First-principles data

- Bi2MgCaCs2 (P-4m2): r2SCAN meta-GGA calculated direct gap E_g,dir 1.164 eV
- Ni4FeLa (P-6m2): r2SCAN meta-GGA net spin moment 0.7 Bohr magnetons per atom
- Sc3Fe2Ge4 (P-1): r2SCAN meta-GGA (remark: metallic, and in good metals electrons carry most of the heat) ratio of bulk to shear moduli (K/G) 1.70, longitudinal sound velocity v_L 5.53 km s⁻¹, transverse speed of sound 3.18 km s⁻¹, mean sound velocity v_m 3.53 km s⁻¹, T_D 407 K, lower limit of lattice thermal conductivity 0.99 W/(m K)
- V5Ir4Pd (P4/mmm), on the lattice of Nb5Ir4Pd: DFT-LDA density of states N(E) averaged over approximately E_F ± 0.2 eV 1.333 states/eV per atom
- chalcopyrite AgGaS2 (I-42d), -1.2% uniaxial strain along [110]: MACE-MPA-0 (machine-learned potential) (remark: without LO-TO splitting) highest-frequency Γ mode without LO–TO splitting 326 cm^-1 [experimental value: unstrained AgGaS2 (I-42d): highest zone-centre phonon = 368 cm⁻¹ (a transverse E mode)]
- MgZrSc2 (Pmm2): DFT-LDA formation energy 0.0 eV atom⁻¹
- ZrLa3Cs3Se8 (R-3m): r2SCAN+rVV10 average electron effective mass 0.74 m_e
- Ta3VMn4 (P4/mmm): r2SCAN meta-GGA calculated VBM–CBM gap 0.0 eV
- bismite (Bi2O3): r2SCAN with independent particles and HSE06's gap ν_d 16.9, spread in the absorption edge across light polarizations 0.23 eV, high-frequency dielectric constant ε_∞ in the independent-particle approximation 5.44, maximum theoretical power conversion efficiency (PCE) of a solar absorber layer 500 nm thick 0.5 %, α(589 nm) 0.00 per μm
- CsAuCmTe3 (Cmcm): r2SCAN+rVV10 main component V_zz of the EFG tensor at Cs 4.55 ×10²¹ V/m², asymmetry parameter of the electric field gradient at Cs 0.41, magnitude of the Cs quadrupole coupling constant 0.378 MHz, highest ν_NQR(Cs) 0.080 MHz
- GaVO3 (Cmcm), at 600 K: r2SCAN+U median v_g of heat-carrying phonons along the direction of lowest κ 3.1 km s⁻¹, median τ of heat-carrying phonons along the direction of lowest κ 3.7 ps
- Ta3YO9 (Pnma): r2SCAN meta-GGA volume per atom 12 Å^3/atom